DFT results

- LiMnPdGe (F-43m): r2SCAN volumetric mass density 7.10 g cm⁻³, cohesive energy E<sub>c</sub> 3.62 eV per atom, D(E<sub>F</sub>) 0.229 per eV per atom
- orthorhombic ordered Si<sub>0.5</sub>Ge<sub>0.25</sub>Sn<sub>0.25</sub> (Fmm2), [010] axis strained uniaxially by -1.5%: PBEsol isotropic shear modulus μ (Hill approximation) 31.61 GPa, E<sub>VRH</sub> 81.74 GPa, strain energy 1.206 meV/atom, uniaxial stress σ (positive in tension) -1.000 GPa, polycrystalline Poisson's ratio ν (Hill average) 0.293, longitudinal sound speed in the polycrystalline material 5.130 km s⁻¹
- Cs2SiF6 (Fm-3m), (110) surface, 12.5 Å film: PBEsol surface electron affinity 1.22 eV
- fcc calcium metal (Fm-3m): r2SCAN average volume per atom 43.1 Å³/atom; vs observed: volume 43.63 Å³/atom (299 K, diffraction)
- Hf(HPO3)2 (P-3m1): r2SCAN+rVV10 volumetric mass density 4.19 g cm⁻³, energy relative to competing phases -20 meV/atom, cohesive energy E<sub>c</sub> 5.59 eV per atom
- CuMnVF6 (P42nm): HSE06 theoretical band gap 1.20 eV
- cubic mercury difluoride, [111] axis strained uniaxially by -0.8%: PBEsol (remark: without LO-TO splitting) maximum zone-center phonon frequency (no LO-TO splitting) 242 1/cm
- NiAs-type VP (P63/mmc): PBE (remark: doubtful) average Fermi velocity 2.298 10⁵ m/s
- orthorhombic Tb<sub>3</sub>As<sub>2</sub>S (Immm): r2SCAN (remark: 4f moments left out) net spin moment 0.00 μB/atom
- monoclinic Bi<sub>25</sub>O<sub>24</sub>Cl<sub>27</sub> (Pm), spin polarisation off: r2SCAN+rVV10 bulk elastic modulus 31 GPa
- AcAu (Cmcm): r2SCAN net spin moment 0.00 μB/atom
- rock-salt LaSe (Fm-3m): r2SCAN electron-phonon resistivity at 300 K 23.6 uOhm cm; vs observed: resistivity 54.1 μΩ cm